DFT results

With GGA-PBEsol, we obtain for wurtzite ZnS (P63mc) (at 5 GPa) a theoretical bandgap of 2.40 eV. When ZnS (2H, P63mc) at ambient pressure is measured, the band gap is 3.91 eV (2 K, gap at Gamma).

With r²SCAN+rVV10, we obtain for LaP3O9·3H2O (P-6) a mass density of 3.05 g cm⁻³, an energy above the convex hull of competing phases of 34 meV per atom and a cohesive energy (E_coh) of 4.94 eV atom⁻¹.

Calculations on ZrWN (P3m1) (on the lattice of ZrWC) with r²SCAN yield a phonon resistivity ρ_ph perpendicular to c at T = 300 K of 40.06 μΩ·cm, a c-axis electron-phonon resistivity at 300 K of 27.01 μΩ·cm, an electron-phonon coupling parameter of 0.852 and an electron mean free path (EMFP) at 300 K of 3.584 nm.

Calculations on Cu3Au-type Cu3Pt ((111) in-plane biaxial strain of +1.5%) with GGA-PBEsol (remark: without LO-TO splitting) yield a top zone-centre optical mode of 236 1/cm.

With r²SCAN+rVV10, we obtain for yttrium oxyselenide (#164) a ΔH_f of -3.47 eV atom⁻¹.

Calculations on Al3BO6 (Pmn21) with HSE yield a magnetic moment of 0.00 μB/atom.

With GGA-PBEsol, we obtain for 2H-silicon carbide ((11-20) in-plane biaxial strain of -1.6%) a lattice strain Δd/d_0 of the (11-20) planes of 0.599 %.

Calculations on otavite (cadmium carbonate) (#167) with an optimally tuned hybrid (PBE-based, with a spin-orbit correction) yield a min. direct gap minus E_g (optimally tuned hybrid DFT) of 0.85 eV.

With r²SCAN, we obtain for Cd2La2SrH2 (#139) (wavelength: 633, thickness: 10) a smallest principal plasma frequency ħω_p of 3.51 eV, a reflectivity at 633 nm of 53 %, a plasmonic quality factor −ε_1/ε_2 at 633 nm of 0.20, a CIELAB L* of 77, a colour coordinate a* of -2 and a CIE b* of 7.

With GGA-PBE, we obtain for hexagonal niobium diboride an average volume per atom of 9.3 A^3/atom.

With r²SCAN+rVV10, we obtain for PbZnNaK (#11) a magnetic moment of 0.00 μB/atom.

Calculations on Re3Ta3Si2B (#189) with r²SCAN yield a bulk modulus of 294 GPa.

Calculations on beta-PbLi (#221) with PET-OMAD-S (machine-learned potential) yield a bulk modulus of 34 GPa.

Calculations on Mg2C (Fm-3m) with PET-MAD-S 1.6 (machine-learned potential) yield a shear modulus (VRH average) of 74.11 GPa, an aggregate Young's modulus Y (VRH) of 174.9 GPa, a C11 of 272.7 GPa, a C12 of 0.41 GPa, a C44 of 48.11 GPa and a Hill-averaged Poisson ratio of 0.180.

With AM05, we obtain for AlCuAg (#156) (cell parameters taken from PtCuAl) a density of states within about 0.2 eV of the Fermi energy of 0.295 states/eV per atom and an average electron speed at the Fermi level of 9.028 10⁵ m/s.

With r²SCAN+rVV10, we obtain for In2SrAsP (#164) a magnetic moment of 0.00 μB/atom.

Calculations on ReFeLa2N5 (#123) with r²SCAN yield a shear modulus of 107 GPa and an E of 278 GPa.

Calculations on Cr3MnNaS6 (#5) with HSE yield a theoretical direct gap E_g^dir of 1.94 eV and a mass density of 3.56 g cm⁻³.

Calculations on BiMgO4B (#62) with HSE yield a theoretical bandgap of 4.42 eV.

With HSE, we obtain for half-Heusler NiTiSi (15 GPa) a theoretical bandgap of 1.16 eV.

With r²SCAN+rVV10, we obtain for MnVO4 (P-1) a ΔH_f of -2.38 eV atom⁻¹.

With LDA, we obtain for aluminum arsenide (4 GPa) a directional harmonic mean hole mass ⟨1/m_h*⟩⁻¹ of 0.244 m0.

Calculations on Zr2Hf2C3N (#166) ((0001) in-plane biaxial strain of +2.4%) with LDA yield a theoretical bandgap of 0.00 eV.

With GGA-PBEsol, we obtain for V5Tl3O14 (#157) an average volume per atom of 16.2 A^3/atom. In experiments on it, the volume is 15.29 Å³/atom (296 K, diffraction).